With DFT-PBEsol, we obtain for NiK₄P₂S₈ in P1̄, #2 a bulk modulus B_0 of 15 GPa.
Calculations on a NaYS₂(101̄4)/Ba₄As₂O(001) junction with r²SCAN+rVV10 with HSE06 band edges yield a VBO (NaYS₂ relative to Ba₄As₂O) of -1.62 eV and a CBO (NaYS₂ relative to Ba₄As₂O) of 0.431 eV.
Calculations on CdO in I4/m, #87 with DFT-r2SCAN yield a volume per atom of 19.3 Å³/atom. Experimentally, CdO (Fm-3m) has a volume of 12.94 Å³/atom (diffraction).
With r²SCAN+rVV10, we obtain for AgPdBr3 in P-1 an effective electron mass at 19° to the [111̄] direction of 1.6 m_e, an effective electron mass at 9° to the [11̄1̄] direction of 3.5 m_e and an effective mass of conduction electrons along a direction inclined 26° to the reciprocal lattice vector a* of 20 m_e.
With r²SCAN+U, we obtain for MgCu₂O₄ in I4₁/a, #88 a ρ of 5.33 g/cm3 and a formation energy with respect to competing phases of 71 meV per atom.
With DFT-r2SCAN, we obtain for NdLiGe₂ in Pnma, #62 a volume per atom of 20.7 Å³/atom. As measured, NdLiGe2 (Pnma) has a volume of 20.35 Å³/atom (200 K, diffraction).
With DFT-r2SCAN, we obtain for IrNi₃La₄ in Pmm2, #25 a Fermi-level DOS including spin-orbit effects of 0.72 per eV per atom and a cohesive energy E_c including the spin-orbit interaction of 4.84 eV atom⁻¹.
With r²SCAN+D3(BJ), we obtain for ordered Hf₀.₅Zr₀.₂₅Ti₀.₂₅Se₂ in P2, #3 (+0.8% biaxial strain in the (100) plane) a computed direct band gap of 0.554 eV.
With r²SCAN+rVV10 shifted to the HSE06 gap, we obtain for Rb2LiNp2S6 in C2/m a refractive index extrapolated to infinite wavelength of 2.66, an ion-clamped dielectric constant of 7.07, a 589 nm refractive index of 2.53, a zero-frequency electronic birefringence Δn(0) of 1.020, an optical birefringence at 589 nm of 0.372 and an optical absorption edge at 1 μm⁻¹ (direct transitions only) of 1.00 eV.
Calculations on Ga₃MnNb₂ in R3̄m, #166 with r²SCAN+SOC yield a MCA constant of 0.21 MJ/m³ and a magnetocrystalline anisotropy energy of 0.12 meV per magnetic atom.
Calculations on Ag₂BaSiTe₄ in I222, #23 with r²SCAN+rVV10 yield a ratio of bulk to shear moduli (K/G) of 2.47, a P-wave velocity V_P of 2.88 km s⁻¹, a speed of sound (transverse waves) of 1.48 km s⁻¹, an average elastic wave velocity v_m of 1.65 km s⁻¹, a Debye temperature θ_D of 156 K and a lower limit of lattice thermal conductivity of 0.33 W/m·K.
With optB86b-vdW, we obtain for orthorhombic ZnSb in Pbca, #61 a computed E_gap of 0.00 eV. When it is measured, the band gap is 0.5 eV.